Computed values

Crystal, Symmetry, System, Functional, Result, experimental value
SrBa8Sb6, "R-3, no. 148", -, r2SCAN+rVV10, vibrational entropy at 50 K 172 J/(mol K); vibrational entropy at 100 K 376 J/(mol K); vibrational entropy at 200 K 620 J/(mol K); vibrational entropy at 298 K 766 J/(mol K); vibrational entropy at 600 K 1026 J/(mol K); vibrational entropy at 1000 K 1216 J/(mol K), -
Co6BSn2(111) surface, "Fm-3m, no. 225", film 4.3 angstroms in thickness, PBEsol+DMFT, Sommerfeld parameter γ 232.29 mJ/(mol K²), -
ZrPbTl3Te4I, "P4_1, no. 76", -, "r2SCAN+rVV10, harmonic, at constant volume", harmonic heat capacity CV at 298 K (r2SCAN) 246 J/(mol K), -
Al3PtPdNiZr3, "P-6, no. 174", -, DFT-r2SCAN, energy above the convex hull 2 meV atom⁻¹; cohesive energy of the solid 5.57 eV per atom; total DOS at the Fermi energy 0.27 per eV per atom; unrenormalized Sommerfeld coefficient γ0 5.67 mJ/(mol K²); density 7.71 g/cm3; E_form (SOC) -0.873 eV per atom, -
GaNaSi2O6, "C2/c, no. 15", -, "a learned potential, quasi-harmonic to first order, at constant pressure, without any electrons' part, on a structure that the potential relaxed and DFT didn't", MLIP-predicted specific heat at constant pressure at 300 K 165 J/(mol K), -
Ti(SO4)2, R3, -, DFT-r2SCAN, vibrational entropy at 50 K 16 J/(mol K); vibrational entropy at 100 K 53 J/(mol K); vibrational entropy at 200 K 124 J/(mol K); vibrational entropy at 298 K 186 J/(mol K); vibrational entropy at 600 K 330 J/(mol K); vibrational entropy at 1000 K 455 J/(mol K), -
Nb2CS MAX phase, "P6_3/mmc, no. 194", -, DFT-r2SCAN, energy above the convex hull 18 meV atom⁻¹; cohesive energy of the solid 6.80 eV per atom; total DOS at the Fermi energy 0.44 per eV per atom; unrenormalized Sommerfeld coefficient γ0 4.12 mJ/(mol K²); density 6.91 g/cm3, -
Pb3NiCe5, "P6_3/mcm, no. 193", -, DFT-r2SCAN, energy above the convex hull 72 meV atom⁻¹; cohesive energy of the solid 4.24 eV per atom; total DOS at the Fermi energy 0.74 per eV per atom; unrenormalized Sommerfeld coefficient γ0 15.75 mJ/(mol K²); density 8.38 g/cm3; E_form (SOC) -0.603 eV per atom, -
AgSiF5, "C2/c, no. 15", -, DFT-r2SCAN, vibrational entropy at 50 K 23.1 J/(mol K); vibrational entropy at 100 K 57.4 J/(mol K); vibrational entropy at 200 K 116.9 J/(mol K); vibrational entropy at 298 K 165.9 J/(mol K); vibrational entropy at 600 K 270.2 J/(mol K); vibrational entropy at 1000 K 354.9 J/(mol K), -
Ta3B4, "Immm, no. 71", -, DFT-r2SCAN, V(300 K) 10.39 Å3/atom; ρ(300 K) 13.38 g/cm3; static bulk modulus B0 307 GPa; modulus of hydrostatic compression at a temperature of 0 K 301 GPa; modulus of hydrostatic compression at a temperature of 300 K 298 GPa; isobaric heat capacity at 300 K 126.0 J/(mol K), "volume 10.30 Å³/atom (diffraction), density 13.6 g/cm³ (Nb3B4 type, X-ray)"
ZrCr2Na3Te6, "C2/m, no. 12", -, r2SCAN+rVV10, energy above the convex hull 36 meV atom⁻¹; cohesive energy of the solid 3.50 eV per atom; total DOS at the Fermi energy 0.45 per eV per atom; unrenormalized Sommerfeld coefficient γ0 12.7 mJ/(mol K²); density 5.25 g/cm3; E_form (SOC) -0.839 eV per atom, -
Mn2NF, "Cmmm, no. 65", -, "PET-OMat, harmonic, at constant volume, on a structure that the potential relaxed and DFT didn't", "constant-volume heat capacity CV at 298 K (MLIP, harmonic approximation) 84.4 J/(mol K)", -